Cs2HgSe2 [Pbam] (geometry from r2SCAN plus rVV10 nonlocal correlation) was studied in HSE06 with spin-orbit coupling, where its computed smallest direct gap equals 2.85 eV. Experimentally, it has an optical gap of 3.0 eV (at an unstated temperature, by diffuse reflectance, on a powder).
BiNaSeTe [R-3m] was studied in HSE06, where its computed smallest direct gap equals 1.94 eV.
Within HSE06, Ba2BrGdO3 [P4/nmm] is found to have a computed smallest direct gap of 4.67 eV.
Cs3F7Nb [Cm] was studied in HSE06, where its computed smallest direct gap equals 2.20 eV.
Within HSE06, CoF9Pd2 [C2] is found to have a computed smallest direct gap of 0.88 eV.
Within r2SCAN, Ag2AsCuO4 [P1] is found to have a computed smallest direct gap of 0.83 eV.
Within r2SCAN, ZnSeO3 (zinc selenite) [P2_1/c] is found to have a computed smallest direct gap of 4.35 eV.
Cs2InAlCl6 [Fm-3m] was studied in HSE06, where its computed smallest direct gap equals 3.98 eV and its bandgap calculated with spin–orbit coupling (SOC) equals 3.49 eV.
Within r²SCAN+rVV10, Fr2NaCmBr6 [Fm-3m] is found to have a computed smallest direct gap of 3.84 eV and a bandgap calculated with spin–orbit coupling (SOC) of 3.34 eV.
Within HSE06, CCl12Zr6 [R-3] is found to have a computed smallest direct gap of 1.05 eV.
Bi2PbS2Se2 [R-3m] was studied in HSE06, where its computed smallest direct gap equals 0.87 eV, its bandgap calculated with spin–orbit coupling (SOC) equals 0.22 eV and its computed spin-orbit-corrected direct band-gap energy equals 0.22 eV.
Within HSE06, C14H40Si6 [P-1] is found to have a computed smallest direct gap of 6.06 eV and a bandgap calculated with spin–orbit coupling (SOC) of 6.06 eV.
F7KNa2Zn2 [I4/mmm] was studied in HSE06, where its computed smallest direct gap equals 7.42 eV and its bandgap calculated with spin–orbit coupling (SOC) equals 6.43 eV.
Within HSE06, BaCdOPo [P6_3mc] is found to have a computed smallest direct gap of 1.56 eV, a bandgap calculated with spin–orbit coupling (SOC) of 0.79 eV and a computed spin-orbit-corrected direct band-gap energy of 0.80 eV.
Within HSE06, Br6CaInY [P-31c] is found to have a computed smallest direct gap of 3.95 eV and a bandgap calculated with spin–orbit coupling (SOC) of 3.72 eV.
CdHgS2 [R3m] was studied in GW (G₀W₀@r²SCAN), where its computed smallest direct gap equals 1.12 eV, its QP renormalization factor Z_VBM equals 0.72, its quasiparticle residue at the bottom of the conduction band equals 0.76, its bandgap calculated with spin–orbit coupling (SOC) equals 1.09 eV and its computed spin-orbit-corrected direct band-gap energy equals 1.09 eV.